DFT results

Compound; Symmetry; Case; Theory; Result; experiment
brannerite-type manganese(II) metavanadate; -; -; r²SCAN+rVV10; bulk modulus 105 GPa; -
xenotime yttrium(III) phosphate; I41/amd; F at the O position, on 1 of 24 sublattice sites; DFT-LDA; computed gap between filled and empty levels 0.875 eV; -
hexagonal Na3P; P63/mmc; -2% biaxial strain in the (0001) plane; r2SCAN meta-GGA; lowest optical phonon at the zone centre (negative if imaginary) 80.60 cm⁻¹; -
4H-germanium; -; (0001)-plane biaxial strain: +0.75%; CHGNet 0.3.0 (machine-learned potential); lowest optical phonon at the zone centre (negative if imaginary) 21.54 cm⁻¹; -
Sr2Cu2Ga; R-3m; -; PBEsol with the coupling to phonons; Sommerfeld coefficient γ 9.29 mJ/(mol K²); -
calcium dichloride (CaCl2); Fm-3m; -; DFT (PBEsol); "density 2.536 g/cm³; mean distance to the nearest neighbour 2.868 Å; lattice constant a 6.624 Å; mean distance from the Ca site to its 8 nearest neighbours 2.868 Å"; CaCl2 (hydrophilite, Pnnm): density 2.22 g/cm³ (synthetic)
PbBiSe2I; R3m; -; rev-vdW-DF2; "density 7.13 g/cm³; energy above competing phases 16 meV/atom"; -
GaAlP2N4; P1; -; HSE06 hybrid DFT; magnetic moment 0.00 μB per atom; -
InGa3Se2S2; P3m1; -; PBE+D3; "computed widest gap near the Fermi level 0.745 eV; computed gap between filled and empty levels 0.745 eV"; -
silver hexaselenohypodiphosphate (Ag2PSe3); R-3; -; r²SCAN+D4; "density 5.98 g/cm³; energy above competing phases 45 meV/atom"; -
KTaO3; Pm-3m; +2% biaxial strain in the (001) plane; DFT (PBE); volume 13.3 Å³ per atom; unstrained KTaO3 (Pm-3m): volume 12.69 Å³/atom (298 K, diffraction)
HB2O2; Fdd2; -; DFT (PBE); "density 0.62 g/cm³; energy above competing phases 126 meV/atom; cohesive energy 5.68 eV/atom"; -
TaMoCl7; P42/mmc; -; PBE, unrelaxed; "mean altermagnetic splitting in PBE 0.236 eV; largest altermagnetic splitting in PBE 0.76 eV; spin polarisation of a current along its best direction in PBE 67 %; largest site moment in PBE 1.56 μB"; -
LaAu2Al; Cmcm; -; DFT (PBE); "shear modulus 20.7 GPa; Young's modulus 58 GPa"; -
LaMoN3; P4mm; -; HSE06 hybrid DFT; computed band gap 0.00 eV; -
NaTe3; P-3c1; -; HSE06 hybrid DFT; computed band gap 0.95 eV; -